Simulation summary

With PET-OMat-S (machine-learned potential), we obtain for Mn2FeZn in P4/mmm, no. 123 (remark: doubtful: it relaxed to a cell whose proportions differ from the given one's by over 8%) a ΔHf of 0.07 eV per atom. Calculations on interstitial Cu in amorphous HfSiO4 (mean over sites) with DFT-HSE06 (remark: this method failed its lab check; a learned potential made the glass; the carrier often lies away from the defect) yield a (+3/+2) CTL above the VBM of 0.24 eV and a (+3/+2) CTL below the CBM of 5.70 eV. With DFT-r2SCAN, we obtain for SrNiIrAl5 in Imm2 a magnitude of e²qQ/h at the Ni site of 6.93 MHz and a frequency of the uppermost Ni NQR line of 3.65 MHz. Calculations on La3BiO in Pm-3m, no. 221 with r2SCAN+rVV10 yield an imaginary dielectric function ε2 (interband only) at 3 eV of 9.4 and an imaginary dielectric function ε2 (interband only) at 5 eV of 7.8. With DFT-r2SCAN, we obtain for VNi3Pd12 in P4/mmm, no. 123 a cohesion energy of 4.29 eV per atom and a volumetric mass density of 11.03 g/cm3. Calculations on YMg2Al5 in I4/mmm, no. 139 with DFT-r2SCAN yield an electronic density of states at the Fermi level N(EF) of 0.36 per eV per atom. Calculations on AlTaO4 in I41md, no. 109 (temperature: 300) with DFT-r2SCAN yield a lattice thermal conductivity along the c axis at 300 K (BTE, r2SCAN) of 10.60 W m-1 K-1. As measured, AlTaO4 (C2/m) has a thermal conductivity of 3.9 W/(m K) (polycrystal, 94.5% dense, 298 K, laser flash with DSC heat capacity). Calculations on a neutral Se vacancy in pyrite-type MgSe2 in Pa-3 (Se-rich) with DFT-HSE06 yield a formation enthalpy of 1.28 eV. With r2SCAN+rVV10, we obtain for the (100) facet of YBO3 in P21/c, no. 14 a surface formation energy of 1.01 J m-2. With HSE06 + spin-orbit coupling, we obtain for conduction-band electrons in BaTa2O3(AsO4)2 in R-3m, no. 166 a Seebeck coefficient α for a doping density of 1e+18/cm³ at 600 K of -575 uV/K, a Seebeck coefficient α for a doping density of 1e+19/cm³ at 600 K of -377 uV/K, a Seebeck coefficient α for a doping density of 1e+20/cm³ at 600 K of -183 uV/K and a Seebeck coefficient α for a doping density of 1e+21/cm³ at 600 K of -94 uV/K. Calculations on C on As's site in Ca8AsP3I4 in R-3m with r2SCAN+rVV10 with HSE06 band edges yield a zero-phonon transition energy for electron capture by the q = 0 defect of 1.15 eV, a dFC (electron capture, initial charge state 0) of 0.43 eV, an avg. phonon energy (e⁻ capture at q = 0) of 29 meV, a lower bound to the Huang-Rhys S factor for electron capture at a centre in charge state 0 of 14.8, a classical CC-diagram barrier to nonradiative electron trapping by a defect of charge 0 of 0.31 eV and an Eem (radiative e⁻ capture, initial charge 0) of 0.72 eV. Calculations on Cu3(TeO3)2F2 in C2/m, no. 12 with r2SCAN+rVV10 yield an exfoliation energy of 28.7 meV/Å^2, a layer exfoliation energy (ΔE_exf) of 64 meV atom⁻¹ and a monolayer ionization potential of 5.64 eV. Calculations on melt-quenched amorphous Al2O3-SiO2-HfO2-La2O3 (molar ratio 36.2:29:26.1:8.7) with r2SCAN+rVV10 (remark: a learned potential made the glass; this method failed its lab check; its conductivities tend to be low) yield a thermal conductivity at 300 K from Allen-Feldman theory of 0.869 W m-1 K-1 and a thermal diffusivity at 300 K of 0.375 mm²/s. With r2SCAN+U, we obtain for MnGa2F6 in C2/c, no. 15 a manganese electric field gradient (Vzz) of 1.81 ×10²¹ V/m², a Mn-site field-gradient asymmetry parameter of 0.96, a magnitude of e²qQ/h at the Mn site of 14.5 MHz, a frequency of the uppermost Mn NQR line of 3.85 MHz, a gallium electric field gradient (Vzz) of -12.2 ×10²¹ V/m² and a Ga-site field-gradient asymmetry parameter of 0.22. With r2SCAN+rVV10, we obtain for K2AgU2Se6 in C2/m, no. 12 a magnetic moment on the uranium atom of 1.68 μB. Calculations on 6H-perovskite Ba3TiIr2O9 with DFT-r2SCAN yield a total spin magnetic moment with spin-orbit coupling of 1.16 μB per formula unit. Calculations on InGaAs2 in I-42d, no. 122 with r2SCAN+rVV10 and r2SCAN (remark: signs depend on the cell's orientation) yield a piezoelectric strain tensor component d14 of -2.5 pC/N and a piezoelectric strain tensor component d36 of -2.7 pC/N. With DFT-r2SCAN, we obtain for La2Rh5Ge4 in Fmmm an imaginary dielectric function ε2 (interband only) at 3 eV of 10 and an imaginary dielectric function ε2 (interband only) at 5 eV of 8.6. Calculations on rhombohedral GeSe with r2SCAN+rVV10 yield a modulus of rigidity (G) of 27 GPa and a Young modulus of 67 GPa. Calculations on Ba2GeSe4 in Ama2, no. 40 with r2SCAN+rVV10 yield a distance to the convex hull of 37 meV atom⁻¹, a cohesion energy of 4.33 eV per atom and a volumetric mass density of 4.91 g/cm3. Calculations on VFeCoPt in Pmmm, no. 47 with DFT-r2SCAN (remark: doubtful) yield an electronic DOS in a window of about ±0.2 eV centered on the Fermi energy of 0.520 states/eV per atom, an average Fermi velocity of 3.359 10⁵ m/s, a spin polarisation near the Fermi level of -85.95 %, a G_Hill of 118.0 GPa, a Hill Young's modulus EH of 291.7 GPa and a largest local magnetic moment (spin contribution) of 2.784 μB. With r2SCAN shifted to the HSE06 gap + spin-orbit coupling, we obtain for KPbBr3 in Cmcm, no. 63 a refractive index n (λ → ∞) of 2.06, a clamped-ion dielectric permittivity ε(∞) of 4.24, a refractive index n (λ = 589 nm) of 2.18, a zero-frequency electronic birefringence Δn(0) of 0.033, a birefringence at 589 nm of 0.066 and an Abbe's number of 10. With Boltzmann equation in r2SCAN, we obtain for Ni2GeO4 in Fd-3m (temperature: 300) (remark: without scattering by spins) an average κL at 300 K (BTE, r2SCAN) of 34.32 W m-1 K-1, a r2SCAN phonon thermal conductivity κph in the direction of poorest heat conduction at 300 K of 34.3 W m-1 K-1 and a highest-to-lowest directional ratio of lattice thermal conductivity κl at 300 K obtained by solving the BTE with r2SCAN force constants of 1.00. With DFT-r2SCAN, we obtain for PbMg2O4 in Imma, no. 74 a B0 of 131 GPa. With PET-OMat-S (machine-learned potential), we obtain for Zn4CuSi in P4/mmm, no. 123 a B0 of 69 GPa. Calculations on La2CoGaSb in P4/mmm with mBEEF yield a calculated Eg of 0.00 eV. With HSE06 with r2SCAN's spin-orbit shift, we obtain for MgCl2 on WS2 a calculated band gap Eg of WS2 of 2.04 eV and a calculated band gap Eg of MgCl2 of 7.44 eV. With r2SCAN+rVV10 shifted to the HSE06 gap, we obtain for MgZnTe2 in Pmn21, no. 31 a n (E ∥ a, λ = 589 nm) of 2.71, an index of refraction along b at a wavelength of 589 nm of 2.67 and a refractive index for 589 nm light polarised parallel to the c-axis of 2.68. Calculations on LiAuSn in P63/mmc, no. 194 with DFT (LDA) yield a ΔHf of -0.50 eV per atom. Calculations on Mn3FeSi4 in R3, no. 146 (double counting: fixed, bands: r2scan, kelvin: 600) with r2SCAN+DMFT at 600 K with a fixed double counting, paramagnetic yield a charge gap of the paramagnetic DMFT solution of 0.0 eV, a largest persistent on-site moment along one axis in the paramagnetic DMFT solution of 0.53 μB and a largest instantaneous local magnetic moment along one axis from DMFT of 1.89 μB. Calculations on F-43m CdS(110) on F-43m InAs(110), fit 2 with r2SCAN+rVV10 yield a W_sep of 0.52 J m-2, a distance between the closest film and substrate atoms of 2.33 Å and an interfacial dipole of 0.13 eV. Calculations on La2Co4GeSi3 in P4mm, no. 99 with DFT-r2SCAN (remark: metallic, and in good metals electrons carry most of the heat) yield a Pugh ratio (K/G) of 1.51, a longitudinal speed of sound of 5.51 km/s, a transverse elastic wave velocity vt of 3.27 km/s, an average sound velocity of 3.62 km/s, a characteristic Debye temperature Θ of 424 K and a minimum phonon thermal conductivity of 1.0 W m-1 K-1.